Computed values

Mo₃SeS₃Te₂ (Cm) by r2SCAN+rVV10 (remark: doubtful) => CBM effective mass 0.64 m_e
GdNi₂Si₂ (I4/mmm) by r2SCAN => 11 component of the elastic stiffness tensor in Voigt notation 246 GPa, 12 component of the elastic stiffness tensor in Voigt notation 71.2 GPa, 13 component of the elastic stiffness tensor in Voigt notation 106 GPa, 33 component of the elastic stiffness tensor in Voigt notation 219 GPa, 44 component of the elastic stiffness tensor in Voigt notation 91.7 GPa, 66 component of the elastic stiffness tensor in Voigt notation 59.2 GPa
HoNiGa4 (Cmcm) by r2SCAN => average Bader volume per Ho atom 16.2 Å3, average Bader volume per Ni atom 14.4 Å3, average Bader volume per Ga atom 17.2 Å3
silicon (100) covered by gadolinium monosilicide, with S segregation by r2SCAN with HSE06 band edges (remark: this method failed its lab check; 4f levels left out) => n-type SBH 0.31 eV, p-type SBH 0.81 eV
ordered MoS₀.₅SeTe₀.₅ (Cm), 2D sheet, 2 layers by PET-OMat-S+D3(BJ) (machine-learned potential) => cleavage energy Ecl 0.5 J/m^2
Rb₄AgBr₅ (I4) by r2SCAN+rVV10 => formation energy from the elements -1.6 eV atom⁻¹
In0.6875Ga0.3125As/In0.3125Al0.6875As0.75Sb0.25 on In0.625Al0.375As(001) by HSE06+SOC => CBM of In₀.₃₁₂₅Al₀.₆₈₇₅As₀.₇₅Sb₀.₂₅ relative to In₀.₆₈₇₅Ga₀.₃₁₂₅As 0.926 eV, VBM of In₀.₆₈₇₅Ga₀.₃₁₂₅As relative to In₀.₃₁₂₅Al₀.₆₈₇₅As₀.₇₅Sb₀.₂₅ 0.0432 eV, calculated bandgap of In₀.₆₈₇₅Ga₀.₃₁₂₅As 0.464 eV, calculated bandgap of In₀.₃₁₂₅Al₀.₆₈₇₅As₀.₇₅Sb₀.₂₅ 1.43 eV
ZnAlF₅ (C2/c) by r2SCAN shifted to the HSE06 gap => refractive index along the b axis at 589 nm 1.41, index of refraction for 589 nm light polarized perpendicular to the bc-plane 1.42, RI at 589 nm (along c) 1.43
Bi₄SnS₇ (P3̄m1), n-type carriers by HSE06+SOC => Seebeck coefficient at 600 K and a carrier concentration of 1e+18 cm⁻³ -334 uV/K, Seebeck coefficient at 600 K and a carrier concentration of 1e+19 cm⁻³ -234 uV/K, Seebeck coefficient at 600 K and a carrier concentration of 1e+20 cm⁻³ -86 uV/K
AgScV₂O₇ (C2) by r2SCAN shifted to the HSE06 gap => n(0) 2.12, high-frequency relative permittivity 4.50, real part of the complex refractive index at 589 nm 2.21, long-wavelength refractive-index anisotropy 0.170, birefringence at 589 nm 0.202, Abbe value 16
Os₂O₃F₇ (P2₁/c) by r2SCAN+rVV10 => average volume per atom 13 Å3/atom [measured: volume = 13.55 Å³/atom (133 K, diffraction)]
Cu₃Ta₇O₁₉ (P1̄) by r2SCAN+U => formation energy from the elements -2.8 eV atom⁻¹